Rb2Te (P63/mmc) by HSE06 → calculated least direct gap 2.27 eV, calculated band gap with spin-orbit coupling 2.15 eV, calculated least direct gap with spin-orbit coupling 2.15 eV; vs lab value: Rb2Te (phase not stated): band gap = 3.3 eV
Br3FrRb2 (P-3m1) by HSE06 → calculated least direct gap 5.28 eV, calculated band gap with spin-orbit coupling 5.09 eV, calculated least direct gap with spin-orbit coupling 5.09 eV
C10H14N4S2 (P2_1/c) by r2SCAN+rVV10 → calculated least direct gap 3.67 eV
RhSbSe5Zr (P-1) by r2SCAN+rVV10 → calculated least direct gap 0.79 eV
GaRbS2 (C2/c) by r2SCAN+rVV10 → calculated least direct gap 3.18 eV
CuF6PdRb2 (I4/mmm) by HSE06 → calculated least direct gap 3.48 eV
C13H8Br2INO (P-1) by HSE06 → calculated least direct gap 2.81 eV, calculated band gap with spin-orbit coupling 2.77 eV, calculated least direct gap with spin-orbit coupling 2.79 eV
CBr3F (Pnma) by r2SCAN+rVV10 → calculated least direct gap 3.58 eV
Br5CsMnSr (C2/c) by HSE06 → calculated least direct gap 4.99 eV
CuNSZr (R-3m) by HSE06 → calculated least direct gap 2.46 eV, calculated band gap with spin-orbit coupling 1.43 eV
HI2La (P6_3/mmc) by HSE06+D3 → calculated least direct gap 3.93 eV, density 5.82 g/cm³, energy above competing phases -68 meV/atom
Ca2GaO6Ru (P2_1/c) by HSE06 → calculated least direct gap 2.37 eV
hexagonal zinc indium sulfide (P6_3mc) by HSE06 → calculated least direct gap 1.08 eV, calculated band gap with spin-orbit coupling 1.07 eV; vs lab value: band gap = 2.4 eV (hexagonal, powder, UV-vis diffuse reflectance), band gap = 2.29 eV (hexagonal layered, powder, UV-Vis diffuse reflectance)
Ruddlesden-Popper strontium orthotitanate (I4/mmm), single point on the r2SCAN geometry by LC-ωPBE → calculated least direct gap 8.92 eV
NbO7Y3 (P-1) by HSE06 → calculated least direct gap 4.48 eV, calculated band gap with spin-orbit coupling 4.46 eV
AuBr6Cs2Mn (I4/mmm) by r2SCAN+U+rVV10 → calculated least direct gap 0.58 eV, calculated band gap with spin-orbit coupling 0.46 eV
B4PbS7 (Pmn2_1) by r2SCAN → calculated least direct gap 2.90 eV, calculated band gap with spin-orbit coupling 2.38 eV
Bi2CaH2Mn2Sr (P3m1) by HSE06 → calculated least direct gap 1.79 eV, density 5.93 g/cm³, energy above competing phases 74 meV/atom
SrMnO3 (C2221) by r2SCAN+U → calculated least direct gap 2.39 eV; vs lab value: SrMnO3 (4H hexagonal perovskite, P63/mmc): band gap = 2.5 eV (film, UV-Vis transmission)
F5Na2OV (P1) by HSE06 → calculated least direct gap 4.97 eV, calculated band gap with spin-orbit coupling 4.96 eV
K2FeMo2O8·2H2O (P-1) by HSE06 → calculated least direct gap 3.04 eV
Au2CaF12 (C2) by HSE06 → calculated least direct gap 4.15 eV, calculated band gap with spin-orbit coupling 4.15 eV, calculated least direct gap with spin-orbit coupling 4.16 eV
PPdPu (P6_3/mmc) by r2SCAN → calculated least direct gap 0.09 eV, calculated band gap with spin-orbit coupling 0.00 eV
La5N6Y (C2/m) by r2SCAN → calculated least direct gap 0.31 eV